## Tb5CoSb2 (space group Pnma)
r²SCAN+rVV10 results
electronic density of states at the Fermi level N(E_F): 0.40 per eV per atom

## MgCd2S3 (space group Imm2), electrons
r²SCAN + SOC results
S (300 K, doping 1e+18 cm⁻³): -297 μV/K
S (300 K, doping 1e+19 cm⁻³): -124 μV/K
S (300 K, doping 1e+20 cm⁻³): -33 μV/K

## RbInS2 (space group C2/c)
revTPSS results
enthalpy of formation: -1.0 eV per atom

## Heusler TiCu2Al
PET-OMat-S (machine-learned potential) results
mean atomic volume: 14 Å^3/atom
experiment: volume = 13.66 Å³/atom (diffraction)

## Sr3Mg2Zn4 (space group C2/m)
r²SCAN results
modulus of rigidity: 9.6 GPa
Young's modulus: 26.1 GPa
Poisson's coefficient ν: 0.36
ρ_calc: 3.88 g/cc
bulk modulus (K): 27.7 GPa
Ranganathan–Ostoja-Starzewski anisotropy index: 5.2

## Fe2AsTe3 (space group Pm)
r²SCAN results
local magnetic moment on As: -0.06 Bohr magnetons

## K4BeP2 (space group R-3m), p-type transport
r²SCAN + SOC results
S (300 K, doping 1e+18 cm⁻³): 776 μV/K
S (300 K, doping 1e+19 cm⁻³): 578 μV/K
S (300 K, doping 1e+20 cm⁻³): 380 μV/K
S (300 K, doping 1e+21 cm⁻³): 180 μV/K

## AcAgMo2O8 (space group P-3m1)
r²SCAN + SOC results
electronic band gap at the r2SCAN+SOC level: 3.55 eV

## CrP2Se6 (space group R3), -1.5% biaxial strain in the (0001) plane
GAM results
total magnetic moment per atom: 0.2 Bohr magnetons per atom

## ordered Hf0.5Zr0.5O2 (space group Pc), gallium on the hafnium site neighboring yttrium on the zirconium site, an ordered alloy
HSE results
remark: Ga_Hf–Y_Zr(-4) can rearrange into a lower defect; some electrons of Ga_Hf–Y_Zr(-4) may be the host's own; the host may rearrange around Ga_Hf–Y_Zr(-4)
metastable (−3/−4) level relative to the valence band maximum: 5.33 eV
metastable (−3/−4) level's depth below the conduction band minimum: 0.26 eV

## NiAsO4·H2O (space group C2/c)
r²SCAN+U results
distance to the convex hull: 65 meV atom⁻¹
ρ_calc: 4.02 g/cc

## AmSb3O9 (space group Cmcm)
r²SCAN results
total magnetic moment per atom: 0.5 Bohr magnetons per atom